First-principles data

MgBeSi2As4 (space group I-4) | PET-OMAD-S (machine-learned potential) | lowest optical phonon at the zone centre (negative if imaginary) 85.36 cm⁻¹ | mean linear thermal expansion coefficient at 300 K 4.070 10⁻⁶/K | mean Grüneisen parameter at 300 K 0.493 | heat capacity at constant pressure at 300 K 172.40 J/(mol K) | entropy at 298.15 K 211.36 J/(mol K)
HfSi (space group Cmcm) | PET-OMAD-S (machine-learned potential) | lowest optical phonon at the zone centre (negative if imaginary) 111.7 cm⁻¹ | mean linear thermal expansion coefficient at 300 K 8.784 10⁻⁶/K | mean Grüneisen parameter at 300 K 1.692 | heat capacity at constant pressure at 300 K 45.12 J/(mol K) | entropy at 298.15 K 57.28 J/(mol K)
intermetallic Mg3Ga (space group Pm-3m, #221) | PBEsol | lowest optical phonon at the zone centre (negative if imaginary) 135.5 cm⁻¹ | mean linear thermal expansion coefficient at 300 K 26.05 10⁻⁶/K | mean Grüneisen parameter at 300 K 1.775 | heat capacity at constant pressure at 300 K 99.28 J/(mol K) | entropy at 298.15 K 137.48 J/(mol K)
ordered In0.2Al0.8Sb (space group I-4, #82) | PET-OMAD-S (machine-learned potential) | lowest optical phonon at the zone centre (negative if imaginary) 61.84 cm⁻¹ | mean linear thermal expansion coefficient at 300 K 7.317 10⁻⁶/K | mean Grüneisen parameter at 300 K 0.844 | heat capacity at constant pressure at 300 K 46.40 J/(mol K) | entropy at 298.15 K 70.56 J/(mol K)
SrMg2O3 (strontium magnesium oxide) (space group Immm, #71) | PET-OMAD-S (machine-learned potential) | lowest optical phonon at the zone centre (negative if imaginary) 95.71 cm⁻¹ | mean linear thermal expansion coefficient at 300 K 11.17 10⁻⁶/K | mean Grüneisen parameter at 300 K 1.456 | heat capacity at constant pressure at 300 K 120.36 J/(mol K) | entropy at 298.15 K 115.80 J/(mol K)
B2CTe (space group I-42d, #122) | r2SCAN | lowest optical phonon at the zone centre (negative if imaginary) 179.7 cm⁻¹ | mean linear thermal expansion coefficient at 300 K 4.422 10⁻⁶/K | thermal expansion coefficient across the c axis at 300 K 5.387 10⁻⁶/K | thermal expansion coefficient along the c axis at 300 K 2.493 10⁻⁶/K | mean Grüneisen parameter at 300 K 1.004 | heat capacity at constant pressure at 300 K 62.60 J/(mol K)
Ca2CdO3 (calcium cadmium oxide) (space group P-3m1, #164) | PET-OMAD-S (machine-learned potential) | lowest optical phonon at the zone centre (negative if imaginary) 110.8 cm⁻¹ | mean linear thermal expansion coefficient at 300 K 12.66 10⁻⁶/K | thermal expansion coefficient across the c axis at 300 K 8.750 10⁻⁶/K | thermal expansion coefficient along the c axis at 300 K 20.47 10⁻⁶/K | mean Grüneisen parameter at 300 K 1.670 | heat capacity at constant pressure at 300 K 131.64 J/(mol K)
cotunnite (PbCl2) (space group Pnma), at 8 GPa | r2SCAN | lowest optical phonon at the zone centre (negative if imaginary) 35.00 cm⁻¹ | mean linear thermal expansion coefficient at 300 K 13.11 10⁻⁶/K | mean Grüneisen parameter at 300 K 1.648 | heat capacity at constant pressure at 300 K 72.72 J/(mol K) | entropy at 298.15 K 116.13 J/(mol K) [experiment: PbCl2 (Pnma) at ambient pressure: linear thermal expansion coefficient = 31 10⁻⁶/K (293 to 393 K), heat capacity = 75.6 J/(mol K) (273 K); PbCl2 (orthorhombic, Pnma) at ambient pressure: standard entropy = 136 J/(mol K)]
intermetallic RuAl2 (space group I4/mmm, #139) | r2SCAN | lowest optical phonon at the zone centre (negative if imaginary) 259.4 cm⁻¹ | mean linear thermal expansion coefficient at 300 K 7.543 10⁻⁶/K | thermal expansion coefficient across the c axis at 300 K 6.321 10⁻⁶/K | thermal expansion coefficient along the c axis at 300 K 9.989 10⁻⁶/K | mean Grüneisen parameter at 300 K 1.621 | heat capacity at constant pressure at 300 K 64.71 J/(mol K) [experiment: RuAl2 (orthorhombic TiSi2 type, Fddd): heat capacity = 62.01 J/(mol K) (ceramic, 300 K, laser flash)]
ordered AlP0.25As0.75 (space group Pm, #6) | r2SCAN | lowest optical phonon at the zone centre (negative if imaginary) 78.48 cm⁻¹ | mean linear thermal expansion coefficient at 300 K 4.179 10⁻⁶/K | mean Grüneisen parameter at 300 K 0.621 | heat capacity at constant pressure at 300 K 43.30 J/(mol K) | entropy at 298.15 K 49.44 J/(mol K)
ordered Sn0.1Si0.9 (space group Imm2, #44) | PET-OMAD-S (machine-learned potential) | lowest optical phonon at the zone centre (negative if imaginary) 65.58 cm⁻¹ | mean linear thermal expansion coefficient at 300 K 1.525 10⁻⁶/K | mean Grüneisen parameter at 300 K 0.229 | heat capacity at constant pressure at 300 K 20.62 J/(mol K) | entropy at 298.15 K 23.22 J/(mol K)
ordered Ge0.75Si0.25O2 (space group P2/m, #10) | r2SCAN | lowest optical phonon at the zone centre (negative if imaginary) 166.5 cm⁻¹ | mean linear thermal expansion coefficient at 300 K 4.603 10⁻⁶/K | mean Grüneisen parameter at 300 K 1.201 | heat capacity at constant pressure at 300 K 48.60 J/(mol K) | entropy at 298.15 K 36.72 J/(mol K)
CaLaPTe (space group R3m) | PBEsol | lowest optical phonon at the zone centre (negative if imaginary) 95.93 cm⁻¹ | mean linear thermal expansion coefficient at 300 K 11.64 10⁻⁶/K | mean Grüneisen parameter at 300 K 1.396 | heat capacity at constant pressure at 300 K 96.48 J/(mol K) | entropy at 298.15 K 146.40 J/(mol K)
Y6Al2O (yttrium aluminum oxide) (space group Fm-3m, #225) | PET-OMAD-S (machine-learned potential) | lowest optical phonon at the zone centre (negative if imaginary) 45.49 cm⁻¹ | mean linear thermal expansion coefficient at 300 K 11.31 10⁻⁶/K | mean Grüneisen parameter at 300 K 1.308 | heat capacity at constant pressure at 300 K 213.39 J/(mol K) | entropy at 298.15 K 305.91 J/(mol K)
IrSb (iridium antimonide) (space group P6_3/mmc, #194) | PET-OMAD-S (machine-learned potential) | lowest optical phonon at the zone centre (negative if imaginary) 65.28 cm⁻¹ | mean linear thermal expansion coefficient at 300 K 8.863 10⁻⁶/K | thermal expansion coefficient across the c axis at 300 K 11.55 10⁻⁶/K | thermal expansion coefficient along the c axis at 300 K 3.495 10⁻⁶/K | mean Grüneisen parameter at 300 K 2.164 | heat capacity at constant pressure at 300 K 49.00 J/(mol K)
intermetallic Pt2AgGa (space group P4/mmm, #123) | PBEsol | lowest optical phonon at the zone centre (negative if imaginary) 68.72 cm⁻¹ | mean linear thermal expansion coefficient at 300 K 11.47 10⁻⁶/K | mean Grüneisen parameter at 300 K 2.470 | heat capacity at constant pressure at 300 K 99.32 J/(mol K) | entropy at 298.15 K 157.52 J/(mol K)
PbAg2S2 (lead silver sulfide) (space group P-3m1, #164) | PBEsol | lowest optical phonon at the zone centre (negative if imaginary) 51.07 cm⁻¹ | mean linear thermal expansion coefficient at 300 K 21.12 10⁻⁶/K | thermal expansion coefficient across the c axis at 300 K 22.72 10⁻⁶/K | thermal expansion coefficient along the c axis at 300 K 17.91 10⁻⁶/K | mean Grüneisen parameter at 300 K 2.385 | heat capacity at constant pressure at 300 K 125.85 J/(mol K)
Ba2SrB2O6 (space group R-3m) | r2SCAN | lowest optical phonon at the zone centre (negative if imaginary) 79.39 cm⁻¹ | mean linear thermal expansion coefficient at 300 K 10.64 10⁻⁶/K | mean Grüneisen parameter at 300 K 1.226 | heat capacity at constant pressure at 300 K 197.9 J/(mol K) | entropy at 298.15 K 248.9 J/(mol K)
LaNi2P2 (lanthanum nickel phosphide) (space group I4/mmm, #139) | PBEsol | lowest optical phonon at the zone centre (negative if imaginary) 98.91 cm⁻¹ | mean linear thermal expansion coefficient at 300 K 14.08 10⁻⁶/K | mean Grüneisen parameter at 300 K 2.245 | heat capacity at constant pressure at 300 K 118.80 J/(mol K) | entropy at 298.15 K 149.90 J/(mol K)
L21 InPd2Ti | PET-OMAD-S (machine-learned potential) | lowest optical phonon at the zone centre (negative if imaginary) 91.64 cm⁻¹ | mean linear thermal expansion coefficient at 300 K 15.16 10⁻⁶/K | mean Grüneisen parameter at 300 K 2.773 | heat capacity at constant pressure at 300 K 99.80 J/(mol K) | entropy at 298.15 K 164.64 J/(mol K)
intermetallic CsK2Bi (space group Fm-3m, #225) | r2SCAN | lowest optical phonon at the zone centre (negative if imaginary) 45.06 cm⁻¹ | mean linear thermal expansion coefficient at 300 K 42.58 10⁻⁶/K | mean Grüneisen parameter at 300 K 1.709 | heat capacity at constant pressure at 300 K 105.12 J/(mol K) | entropy at 298.15 K 223.44 J/(mol K)
Ti3N4 (space group C2/m) | PET-OMAD-S (machine-learned potential) | lowest optical phonon at the zone centre (negative if imaginary) 163.9 cm⁻¹ | mean linear thermal expansion coefficient at 300 K 8.836 10⁻⁶/K | mean Grüneisen parameter at 300 K 1.966 | heat capacity at constant pressure at 300 K 126.42 J/(mol K) | entropy at 298.15 K 102.90 J/(mol K)
Li2PdGa (space group F-43m) | PET-OMAD-S (machine-learned potential) | lowest optical phonon at the zone centre (negative if imaginary) 158.1 cm⁻¹ | mean linear thermal expansion coefficient at 300 K 19.18 10⁻⁶/K | mean Grüneisen parameter at 300 K 1.561 | heat capacity at constant pressure at 300 K 90.16 J/(mol K) | entropy at 298.15 K 112.64 J/(mol K)
SrS2 (space group Immm) | PBEsol | lowest optical phonon at the zone centre (negative if imaginary) 114.8 cm⁻¹ | mean linear thermal expansion coefficient at 300 K 15.10 10⁻⁶/K | mean Grüneisen parameter at 300 K 1.314 | heat capacity at constant pressure at 300 K 70.89 J/(mol K) | entropy at 298.15 K 108.27 J/(mol K)
GaAl2As3 (gallium aluminum arsenide) (space group Immm, #71) | r2SCAN | lowest optical phonon at the zone centre (negative if imaginary) 62.62 cm⁻¹ | mean linear thermal expansion coefficient at 300 K 20.57 10⁻⁶/K | mean Grüneisen parameter at 300 K 2.462 | heat capacity at constant pressure at 300 K 151.32 J/(mol K) | entropy at 298.15 K 225.54 J/(mol K)
cristobalite-type BPO4 (space group I-4, #82), 12 GPa | PET-OMAD-S (machine-learned potential) | lowest optical phonon at the zone centre (negative if imaginary) 278.1 cm⁻¹ | mean linear thermal expansion coefficient at 300 K 6.033 10⁻⁶/K | mean Grüneisen parameter at 300 K 0.761 | heat capacity at constant pressure at 300 K 76.32 J/(mol K) | entropy at 298.15 K 57.594 J/(mol K) [experiment: BPO4 (I-4) at ambient pressure: linear thermal expansion coefficient = 9 10⁻⁶/K (298 to 1273 K)]
Hf3MoC4 (hafnium molybdenum carbide) (space group Pm-3m, #221) | PBEsol | lowest optical phonon at the zone centre (negative if imaginary) 154.5 cm⁻¹ | mean linear thermal expansion coefficient at 300 K 6.880 10⁻⁶/K | mean Grüneisen parameter at 300 K 2.095 | heat capacity at constant pressure at 300 K 154.40 J/(mol K) | entropy at 298.15 K 161.84 J/(mol K)
Hf2VIrO8 (space group Cmm2) | r2SCAN | lowest optical phonon at the zone centre (negative if imaginary) 75.99 cm⁻¹ | mean linear thermal expansion coefficient at 300 K 2.783 10⁻⁶/K | mean Grüneisen parameter at 300 K 0.745 | heat capacity at constant pressure at 300 K 224.4 J/(mol K) | entropy at 298.15 K 219.5 J/(mol K)
Ag2InBSe4 (space group I-4) | PBEsol | lowest optical phonon at the zone centre (negative if imaginary) 18.07 cm⁻¹ | mean linear thermal expansion coefficient at 300 K 5.241 10⁻⁶/K | mean Grüneisen parameter at 300 K 0.625 | heat capacity at constant pressure at 300 K 183.12 J/(mol K) | entropy at 298.15 K 304.48 J/(mol K)
Ti2LaSi2C (space group P4/mmm, #123) | r2SCAN | lowest optical phonon at the zone centre (negative if imaginary) 145.2 cm⁻¹ | mean linear thermal expansion coefficient at 300 K 7.336 10⁻⁶/K | mean Grüneisen parameter at 300 K 1.409 | heat capacity at constant pressure at 300 K 129.42 J/(mol K) | entropy at 298.15 K 136.32 J/(mol K)
calcite-type CdCO3, 3 GPa | r2SCAN | lowest optical phonon at the zone centre (negative if imaginary) 77.22 cm⁻¹ | mean linear thermal expansion coefficient at 300 K 5.844 10⁻⁶/K | mean Grüneisen parameter at 300 K 0.834 | heat capacity at constant pressure at 300 K 80.00 J/(mol K) | entropy at 298.15 K 94.45 J/(mol K) [experiment: CdCO3 (G0_2 (calcite type), R-3c) at ambient pressure: heat capacity = 82.39 J/(mol K) (298.15 K); CdCO3 (R-3c) at ambient pressure: standard entropy = 105.4 J/(mol K) (298 K); CdCO3 (calcite type, R-3c) at ambient pressure: linear thermal expansion coefficient = 18.98 10⁻⁶/K (along c, 298 K)]
IrPdSi (iridium palladium silicide) (space group F-43m, #216) | LDA | lowest optical phonon at the zone centre (negative if imaginary) 212.9 cm⁻¹ | mean linear thermal expansion coefficient at 300 K 6.540 10⁻⁶/K | mean Grüneisen parameter at 300 K 1.866 | heat capacity at constant pressure at 300 K 68.19 J/(mol K) | entropy at 298.15 K 83.97 J/(mol K)